| Compound | Space group | Case | Functional | Remark | Result | experimental value |
|---|---|---|---|---|---|---|
| MgIn$_2$S$_4$ | I$\bar{4}$2m, No. 121 | - | HSE | - | volume per atom 26 Å³ per atom | MgIn2S4 (Fd-3m): volume = 21.80 Å³/atom (diffraction) |
| Tm$_5$Mg$_{24}$ | I$\bar{4}$3m, No. 217 | - | r²SCAN | - | shortest Mg–Mg bond length 2.85 angstrom; d$_{NN}$(Tm–Mg) 3.21 angstrom | - |
| Pd$_8$AgZn$_2$ | C2/m, No. 12 | - | r²SCAN | - | mean Pd Bader volume 15.7 Å³; mean Ag Bader volume 15.1 Å³; mean Zn Bader volume 11.0 Å³ | - |
| ordered TiTa$_{1.5}$Nb$_{0.5}$ | P2$_1$/m, No. 11 | - | r²SCAN | - | plasma energy 3.75 eV; RMS Fermi velocity 2.65 ×10⁵ m/s; resistivity–mean free path product (ρλ) 10.1 ×10⁻¹⁶ Ω m²; min. plasma freq. 2.80 eV; largest principal plasma frequency 4.97 eV; ρλ along the most favorable axis 5.95 ×10⁻¹⁶ Ω m² | - |
| Sr$_2$CaAg$_2$(201) surface | P4/mbm, No. 127 | Ag-terminated, with Sr beneath | r²SCAN | - | γ$_{surf}$ 0.6 J m⁻² | - |
| NbCo$_7$ | Fm$\bar{3}$m, No. 225 | - | r²SCAN | - | volume-normalised absorption cross-section of a small spherical particle in water over 400–700 nm 9.6 μm²/μm³; volume-normalised absorption cross-section of a small spherical particle in water over 700–1350 nm 2.9 μm²/μm³ | - |
| Cu$_2$WSe$_4$ | P$\bar{4}$2m, No. 111 | - | r²SCAN + SOC | The undoped crystal's own electrons and holes change the coefficient by 10 μV/K or more up to 10¹⁸ per cm³ at 900 K, and the second set's often at heavier doping and lower temperature too. Those values hang on the gap, and on giving electrons and holes the same relaxation time. r2SCAN usually makes a gap too narrow. HSE06 gives these bands a gap of 1.59 eV | intrinsic electrical conductivity in the a direction divided by the relaxation time at 600 K 0.00034 ×10¹⁸ per Ω m s; intrinsic electrical conductivity in the a direction divided by the relaxation time at 900 K 0.019 ×10¹⁸ per Ω m s; conductivity-to-relaxation-time ratio (undoped, c direction, 600 K) 0.00034 ×10¹⁸ per Ω m s; conductivity-to-relaxation-time ratio (undoped, c direction, 900 K) 0.020 ×10¹⁸ per Ω m s | - |
| CuMn3Sn2S8 | R3m | - | r²SCAN | - | electronic density of states at the Fermi level N(E$_F$) 0.34 per eV per atom | - |